Calculated properties

Formula	Symmetry	Case	Theory	Remark	Result	experiment
As2 Ba1 K2 Sr1	R3m	-	r²SCAN+rVV10	-	theoretical E_P at the smallest direct gap 0.07 eV	-
Ca1 Cl6 Sr2	P-62m	-	DFT (r2SCAN)	-	net magnetization 0.00 Bohr magnetons per atom	-
C2 Si1 Ti1	P3m1	+2% uniaxial strain along [1-100]	DFT-PBE	-	strain energy 3.593 meV/atom; σ (uniaxial, tension positive) 4.822 GPa	-
Br6 K2 Si1	Fm-3m	-	r²SCAN+rVV10	-	D_calc 3.72 g/cm³; E_compound − E_competing phases 65 meV/atom; cohesive energy 3.04 eV per atom	-
Al2 Cu1 Rh1	P4/mmm	-	DFT (LDA)	-	heat of formation -0.66 eV per atom	-
TiH	P4/nmm	-	DFT (r2SCAN)	-	heat of formation -0.35 eV per atom	-
m-LaNbO4	-	-	PET-OMAD-S (machine-learned potential)	-	volume per atom 14.0 Å³ per atom	volume 13.85 Å³/atom (diffraction)
rock-salt RbBr	-	-	DFT-PBE	without LO-TO splitting	maximum zone-center phonon frequency (no LO-TO splitting) 76 cm⁻¹	RbBr (Fm-3m): highest zone-centre phonon 88 cm⁻¹ (film, far-infrared transmission)
Al1 C1 Ta3	Pm-3m	-	DFT-PBEsol	-	lowest zone-center optical phonon frequency (negative if imaginary) 133.7 cm⁻¹	-
C1 Hf1 Mo1	P3m1	-	DFT (r2SCAN)	-	lowest zone-center optical phonon frequency (negative if imaginary) 122.5 cm⁻¹	-
wurtzite ZnO	P63mc	at 2 GPa	HSE06@PBE	-	theoretical smallest direct gap 2.613 eV	ZnO (wurtzite, P63mc) at ambient pressure: band gap 3.44 eV (single crystal, 10 K, photoluminescence)
C5 Si4 Sn1	Cm	neutral vacant silicon site (site 1 of 4), 30-atom cell	DFT-PBEsol	-	mean radial shift ⟨Δr⟩ of the defect's first neighbours (negative if inward) 0.185 Å; maximum host-atom displacement 0.245 Å	-
C2 Nb1 Ta1	P4/mmm	-	PET-OMAD-S (machine-learned potential)	-	volume per atom 11.0 Å³ per atom	-
Co1 Cr1 F6 K1	F-43m	-	r²SCAN+U	-	D_calc 3.55 g/cm³; E_compound − E_competing phases 14 meV/atom	-
Sr2NF	-	(11-20) film, about 8 Å thick ({110} on the underlying cubic axes)	hybrid DFT (HSE06)	-	theoretical smallest direct gap 1.220 eV	-
Bi1 O4 Ta1	C2/c	-	hybrid DFT (HSE06)	-	theoretical minimum direct band gap 4.45 eV; D_calc 9.53 g/cm³; E_compound − E_competing phases 47 meV/atom	Bi1 O4 Ta1 (P-1): band gap 2.77 eV (powder, UV-visible diffuse reflectance); Bi1 O4 Ta1 (phase not stated): density 9.149 g/cm³ (from XRD lattice parameters)
Bi1 H1 Sr2	P4/mmm	-	DFT (r2SCAN)	-	heat of formation -0.89 eV per atom	-
Br2 Cs1 Rb1	P4/mmm	-	r²SCAN+D3(BJ)	doubtful: it includes the strain energy of another functional's geometry	mixing energy relative to RbBr and CsBr in the Fm-3m structure 13.49 meV/atom	-
Au1 Ba1 Sb1	P63/mmc	-	PET-OMAD-S (machine-learned potential)	without LO-TO splitting	maximum zone-center phonon frequency (no LO-TO splitting) 140 cm⁻¹	-
Cl1 Ne1 O4 Rb1	F-43m	-	hybrid DFT (HSE06)	-	theoretical minimum direct band gap 7.71 eV	-
Mg1 O2 Zn1	P-6m2	+1% biaxial strain in the (0001) plane	GW (G0W0@PBE)	-	theoretical smallest direct gap 3.746 eV	Mg1 O2 Zn1 (alloy, P63mc): band gap 4.5 eV (film)
Ge1 Li2 Mg1 S4	I-4	gap: own, wavelength: 589, thickness: 500	r²SCAN with independent particles and r²SCAN's gap, at long wavelengths	-	independent-particle refractive index in the long-wavelength limit 2.14; Δn(ω→0) in the IPA 0.016	-
B4 La2 Ni3 Ru3	P6/mmm	-	DFT (r2SCAN)	-	heat of formation -0.37 eV per atom	-
antifluorite Li2Te	Fm-3m	+1.2% uniaxial strain along [111]	DFT-PBE	-	volume per atom 23.3 Å³ per atom	unstrained Li2Te (Fm-3m): volume 22.93 Å³/atom (diffraction)